Calculated properties

| Compound | Space group | Theory | Volume [Å³ per atom] | measured |
|---|---|---|---|---|
| PbCl$_{2}$ (lead chloride) | #11 | PBEsol | 29 | PbCl2 (Pnma): volume = 25.91 Å³/atom (diffraction) |